Crystal; Symmetry; Case; Functional; Result; observed
ScHf2TiN4; P2/m; -; r2SCAN; resistivity times mean free path along worst axis 15.3 ×10⁻¹⁶ Ω m²; -
tetragonal PtS; -; -1% uniaxial strain parallel to [100]; WC; theoretical smallest direct gap 0.358 eV; unstrained PtS (P42/mmc): band gap = 0.64 eV (thermal gap)
HfO12Tl2W3; R-3m; -; r²SCAN+SOC; "valence spin splitting 0.00 meV; valence spin splitting coefficient α 0.00 eV Å; conduction spin splitting 0.00 meV; conduction spin splitting coefficient α 0.00 eV Å"; -
SnYZn; P6_3/mmc; neutral missing yttrium atom, 2b site (0, 0, 0.25), under Y-rich conditions; r2SCAN; unrelaxed formation energy 3.32 eV; -
CaO8P2SrV; P-1; -; HSE06; theoretical band gap 4.0 eV; -
SnV4O12; C2; -; r2SCAN; distance to the next valence band 0.03 eV; -
CeGa3Pd; Cmcm; -; r2SCAN; formation energy -0.8 eV per atom; -
L12 CrPt3; Pm-3m; -; WC; "density of states within about 0.4 eV of the Fermi level 1.107 states/eV per atom; spin polarisation near the Fermi level 60.53 %; largest spin moment on one atom 2.679 μB"; ordered moment = 2.22 μB (for Cr, 300 K, ordered alloy)
Co2MgY3; P4/mmm; -; r2SCAN; "magnetisation 0.11 T; spin polarisation at Fermi level 39 %"; -
BCaPd2Pt; P4mm; -; r2SCAN; "states at the Fermi level per eV per atom of its element (Ca 3d) 0.13; states at the Fermi level per eV per atom of its element (Pd 4d) 0.15; states at the Fermi level per eV per atom of its element (Pt 5d) 0.20; states at the Fermi level per eV per atom of its element (B 2p) 0.32"; -
Y4HfN5; C2/m; -; r2SCAN; "density 7.23 g/cm³; energy above competing phases 3 meV/atom; cohesive energy 6.66 eV/atom; states at Fermi level 0.13 per eV per atom"; -
Cu2Bi2O2SSe; P4mm; -2.4% uniaxial strain along [001]; rVV10; "energy relative to the unstrained cell 1.908 meV/atom; uniaxial stress, positive in tension -1.427 GPa"; -
B2MgO6Sn; R-3; holes; r²SCAN+SOC; "Seebeck coefficient at 300 K (doping 1e+18 per cm³) 815 μV/K; Seebeck coefficient at 300 K (doping 1e+19 per cm³) 616 μV/K; Seebeck coefficient at 300 K (doping 1e+20 per cm³) 419 μV/K; Seebeck coefficient at 300 K (doping 1e+21 per cm³) 226 μV/K"; -
cubic K3Sb; Fm-3m; (110) facet, K3Sb-terminated, with K3Sb beneath, from the bulk band edges; r²SCAN+rVV10; surface electron affinity 1.8 eV; K3Sb (cubic, Fm-3m): surface electron affinity = 0.9 eV (p-type photocathode)
Cu2MgSiTe4; I-42m; -; HSE06; lowest optical phonon at the zone centre (negative if imaginary) 50.79 cm⁻¹; -
AlO6ScZn3; R3m; neutral missing oxygen atom (site 2 of 6), 33 atoms per supercell, pure elements as reference; r2SCAN; formation energy 4.2 eV; -
AsInTe3; P2_1/m; -; HSE06+SOC; "undoped Seebeck coefficient (best conducting, 300 K) -120 μV/K; undoped Seebeck coefficient (best conducting, 600 K) -99 μV/K; undoped Seebeck coefficient (best conducting, 900 K) -110 μV/K; undoped Seebeck coefficient (second, 300 K) -55 μV/K; undoped Seebeck coefficient (second, 600 K) -80 μV/K; undoped Seebeck coefficient (second, 900 K) -115 μV/K"; -
BaCoLa8O26Si6; P1; -; r²SCAN+U shifted to the HSE06 gap; "refractive index at 589 nm (along a) 1.86; refractive index at 589 nm (at 13° from b) 1.88; refractive index at 589 nm (at 17° from c) 1.88"; -
AgCu2MgO10Se2; P1; -; r²SCAN+U; "energy above hull 121 meV/atom; density 4.48 g/cm³"; -
B6Nb2Ti2V; Cmmm; -; r2SCAN; "states at the Fermi level per eV per atom of its element (Ti 3d) 0.36; states at the Fermi level per eV per atom of its element (Nb 4d) 0.35; states at the Fermi level per eV per atom of its element (V 3d) 0.56; states at the Fermi level per eV per atom of its element (B 2p) 0.035"; -
Na3H2At; I4/mmm; +2% biaxial strain in the (001) plane, other dimensions held; PBEsol; static dielectric constant 11; -
GeMg2N4Si; I-4; -; HSE06+BSE; refractive index at 589 nm with excitons 2.263; -
Tl3AsSe3; R3m; -; rVV10; "elastic constant C33 33.4 GPa; elastic constant C44 6.9 GPa; elastic constant C66 6.0 GPa"; C33 = 37.2 GPa (acoustic velocity), C44 = 8.15 GPa (acoustic velocity)
NaInS2 (10-11) on a Si (111) substrate, lattice match 3; -; -; r²SCAN+rVV10 with HSE06 band edges; "valence offset (film less substrate) -1.29 eV; conduction offset (film less substrate) 0.398 eV"; -
Cr2Ni5Rh5; C2/m; -; r²SCAN+SOC; "magnetic anisotropy constant 1.34 MJ/m³; magnetic anisotropy energy 0.18 meV per magnetic atom"; -
AgCrPd2; P4/mmm; -; r2SCAN; "interband ε2 (3 eV) 10; interband ε2 (5 eV) 6.5"; -
BiIO2Sr; Cmcm; -; r2SCAN; "shear modulus 23.0 GPa; Young's modulus 58.2 GPa; Poisson ratio 0.27; density 6.49 g/cm³; hydrostatic bulk modulus 37.3 GPa; universal anisotropy index 1.2"; -
rock-salt InSb; Fm-3m; -; PBEsol; bulk modulus 57 GPa; InSb (F-43m): bulk modulus = 47.3 GPa
Fr2TlAgI6; Fm-3m; -; r²SCAN+rVV10; "unscreened plasma energy of free electrons 1.66 eV; lowest plasmon 13.02 eV; sunlight absorbed by an opaque piece 79 %; daylight through a 10 nm film 82 %; mean interband ε2 from 800 to 2500 nm 6.4"; -
GaPSr; P3m1; -; AM05; volume 24 Å³ per atom; -
RbS2Sb; P-1; tin dopant on an antimony site, 2i, frac. coords. 0.28 0.99 0.59, growth conditions minimizing the defect's E_form; r²SCAN+rVV10 with HSE06 band edges; "formation energy with Fermi level at valence band top (charge +1) -0.30 eV; formation energy with Fermi level at valence band top (charge 0) 0.48 eV; formation energy with Fermi level at valence band top (charge -1) 1.73 eV"; -
Se2Si; I-42d; -; r2SCAN; "lowest optical phonon at the zone centre (negative if imaginary) 71.56 cm⁻¹; mean lattice thermal conductivity at 300 K 6.724 W/(m K); lattice thermal conductivity across the c axis at 300 K 6.125 W/(m K); lattice thermal conductivity along the c axis at 300 K 7.923 W/(m K); mean lattice thermal conductivity at 300 K with a single isotope of each element 7.049 W/(m K)"; -